{"formula": "Na₂LaScTe₄ (sodium lanthanum scandium telluride)", "sg": "P2/m, no. 10", "xc": "r2SCAN+rVV10", "calculated E_g^dir (with SOC) [eV]": 1.06}
{"formula": "HfZrTiPd4As4", "sg": "Pm", "xc": "r²SCAN", "average Bader charge of Hf [e]": 1.72, "average Bader charge of Zr [e]": 1.67, "average Bader charge of Ti [e]": 1.51, "average Bader charge of Pd [e]": -0.44, "average Bader charge of As [e]": -0.78}
{"formula": "BaAu4Ga4", "sg": "P42/nmc", "xc": "r²SCAN", "imaginary part of the interband dielectric function at 0.5 eV": 102, "imaginary part of the interband dielectric function at 0.75 eV": 70, "imaginary part of the interband dielectric function at 1 eV": 44, "imaginary part of the interband dielectric function at 1.25 eV": 29, "imaginary part of the interband dielectric function at 1.5 eV": 22, "imaginary part of the interband dielectric function at 2 eV": 19}
{"formula": "Ag₂MgSnTe₄ (silver magnesium tin telluride)", "sg": "I4̄2m, no. 121", "case": "p-type conduction", "xc": "r2SCAN + spin-orbit coupling", "remark": "The undoped crystal's own electrons and holes change the coefficient by 10 μV/K or more up to 10¹⁹ per cm³ at 600 K and up to 10¹⁹ at 900 K, and the second set's often at heavier doping and lower temperature too. Those values, of which some even have their sign reversed, hang on the gap, and on giving electrons and holes the same relaxation time. r2SCAN usually makes a gap too narrow. HSE06 gives these bands a gap of 0.64 eV", "thermopower at 300 K for a doping level of 1e+18 cm⁻³ [μV/K]": 405, "thermopower at 300 K for a doping level of 1e+19 cm⁻³ [μV/K]": 236, "thermopower at 300 K for a doping level of 1e+20 cm⁻³ [μV/K]": 111, "thermopower at 300 K for a doping level of 1e+21 cm⁻³ [μV/K]": 40}
{"formula": "YPd₄P₂ (yttrium palladium phosphide)", "sg": "P4₂/mnm, no. 136", "xc": "r²SCAN", "volumetric mass density [g/cm^3]": 8.57, "energy above the lowest-energy combination of other phases [meV per atom]": 46, "E_coh [eV atom⁻¹]": 4.77, "DOS at the Fermi level [per eV per atom]": 0.63}
{"formula": "GeO₂", "sg": "C2/m, no. 12", "case": "ε_[001] = +0.5%, uniaxial", "xc": "SevenNet-0 (machine-learned potential)", "atomic volume [Å^3/atom]": 22.2, "lab value": "unstrained GeO2 (P42/mnm): volume 9.26 Å³/atom (diffraction)"}
{"formula": "rutile MgF₂", "sg": "P4₂/mnm, no. 136", "xc": "PBEsol", "lowest ω_opt(Γ) (< 0 if imaginary) [1/cm]": 83.30, "isotropic average of the lattice thermal conductivity tensor at 300 K [W/m·K]": 20.16, "phonon thermal conductivity perpendicular to the c-axis at 300 K [W/m·K]": 16.75, "c-axis component of the lattice thermal conductivity tensor at 300 K [W/m·K]": 26.97, "κ_l,avg (300 K, no isotope scattering) [W/m·K]": 20.44, "lab value": "thermal conductivity 14.6 W/(m K) (329 K), thermal conductivity 21 W/(m K) (single crystal, in the basal plane), thermal conductivity 21 W/(m K) (rutile, single crystal, along c, 300 K)"}
{"formula": "Li₂MnSn₃O₈ (lithium manganese tin oxide)", "sg": "R3̄m, no. 166", "case": "119Sn nuclear gamma resonance (NGR) spectrum", "xc": "r²SCAN", "Sn IS vs. CaSnO₃ or SnO₂ [mm/s]": 0.28, "Mössbauer quadrupole splitting of tin [mm/s]": -0.89, "electric field gradient V_zz at Sn [×10²¹ V/m²]": 10.5, "quadrupole asymmetry parameter for tin": 0.34}
{"formula": "quadruple perovskite DyCu₃Mn₄O₁₂", "xc": "r2SCAN+U", "minimum Mn–O interatomic distance [Å]": 1.92, "minimum Cu–O interatomic distance [Å]": 1.95, "minimum Dy–O interatomic distance [Å]": 2.51}
{"formula": "NdSF", "sg": "P4/nmm", "case": "interstitial F, in the growth that favours it most", "xc": "r2SCAN with HSE06 band edges", "formation energy at the VBM for charge state +1 [eV]": 1.16, "formation energy at the VBM for charge state -1 [eV]": 4.43}
{"formula": "Y₃GaO (yttrium gallium oxide)", "sg": "Pm3̄m, no. 221", "xc": "r²SCAN", "average Bader volume per Y atom [Å³]": 17.9, "average Bader volume per Ga atom [Å³]": 37.1, "average Bader volume per O atom [Å³]": 12.3}
{"formula": "NaSbTeS", "sg": "R3m, no. 160", "xc": "r2SCAN+rVV10", "electron effective mass [m0]": 0.22}
{"formula": "amorphous Si₀.₇₄Te₀.₂₆O₂", "xc": "r2SCAN+rVV10", "remark": "a learned potential made the glass", "specific mass [g/cm^3]": 3.27}
{"formula": "Ta(110)/N-terminated Ta₂N(112̄1) interface", "xc": "r2SCAN+rVV10", "ideal work of separation [J m-2]": 4.23, "effective work of adhesion min(W_sep, 2γ_metal) [J m-2]": 4.23, "angle of contact [deg]": 61.3, "interlayer distance at the interface [Å]": 1.29}
{"formula": "YPd₅Ge₂ (yttrium palladium germanide)", "sg": "Immm, no. 71", "xc": "PET-OMat-S (machine-learned potential)", "G_VRH [GPa]": 42.83, "Hill Young's modulus E_H [GPa]": 115.9, "Poisson's ratio (Voigt–Reuss–Hill average)": 0.353, "longitudinal acoustic velocity (polycrystalline average) [km/s]": 4.542, "aggregate shear-wave velocity V_S [km/s]": 2.167, "Debye temperature from elastic wave velocities [K]": 279.8}
{"formula": "Pm-3m ZrRu(110) on Imm2 SrSi6N8(100)", "xc": "r2SCAN+rVV10", "shortest interatomic distance across the interface [Å]": 2.10, "interface dipole Δ [eV]": -0.20}
{"formula": "LiFe(SeO₃)₂", "sg": "I4̄2d, no. 122", "xc": "r2SCAN+U", "electric field gradient V_zz at Li [×10²¹ V/m²]": 0.147, "quadrupole asymmetry parameter for lithium": 0.03, "Li quadrupolar coupling constant C_Q (absolute value) [MHz]": 0.142, "position of the highest-frequency peak in the lithium NQR spectrum [MHz]": 0.071, "electric field gradient V_zz at Fe [×10²¹ V/m²]": -1.56, "quadrupole asymmetry parameter for iron": 0.69}
{"formula": "K3NaMg2Pb2", "sg": "Pm", "xc": "r²SCAN", "atomic volume [Å^3/atom]": 38.0}
{"formula": "Sc₂PTe₂", "sg": "R3̄m, no. 166", "xc": "r2SCAN+rVV10", "bare intraband plasma frequency ħω_p [eV]": 3.22, "lowest of the three principal unscreened plasma energies [eV]": 1.73, "ħω of the lowest plasmon [eV]": 7.05, "solar absorptivity of the opaque material [%]": 56, "luminous transmittance T_lum for a 10 nm thin film [%]": 53, "width of the hyperbolic frequency range [eV]": 0.00}
{"formula": "BaIrGe₃ (barium iridium germanide)", "sg": "I4mm, no. 107", "xc": "r²SCAN", "volumetric mass density [g/cm^3]": 8.52, "energy above the lowest-energy combination of other phases [meV per atom]": -21, "E_coh [eV atom⁻¹]": 4.71, "DOS at the Fermi level [per eV per atom]": 0.34}
{"formula": "RbPb2Nb3O10", "sg": "P4/mmm", "xc": "r²SCAN", "in-plane electron effective mass m*_ab [m0]": 0.31}
{"formula": "Ba₃SnP₃ (barium tin phosphide)", "sg": "P2₁/c, no. 14", "case": "n-type conduction", "xc": "r2SCAN + spin-orbit coupling", "remark": "The undoped crystal's own electrons and holes change the coefficient by 10 μV/K or more up to 10¹⁸ per cm³ at 900 K, and the second set's often at heavier doping and lower temperature too. Those values hang on the gap, and on giving electrons and holes the same relaxation time. r2SCAN usually makes a gap too narrow. HSE06 gives these bands a gap of 1.37 eV", "thermopower at 900 K for a doping level of 1e+18 cm⁻³ [μV/K]": -437, "thermopower at 900 K for a doping level of 1e+19 cm⁻³ [μV/K]": -493, "thermopower at 900 K for a doping level of 1e+20 cm⁻³ [μV/K]": -301, "thermopower at 900 K for a doping level of 1e+21 cm⁻³ [μV/K]": -124}
{"formula": "Ba2Zr7O16", "sg": "R-3", "case": "interstitial Zr", "xc": "DD-RSH-CAM", "remark": "further charges may be stable", "(0/1+) donor level above the valence band [eV]": 5.51, "(0/1+) donor level below the conduction band [eV]": 0.98}
{"formula": "Ti(101̄0)/1L GaTe junction", "xc": "r2SCAN+rVV10 with HSE06 band edges", "remark": "the sheet didn't stay whole; this method failed a lab check: a barrier's change between two contacts, against spectra", "n-type Schottky barrier [eV]": 1.272, "p-type Schottky barrier [eV]": 0.85}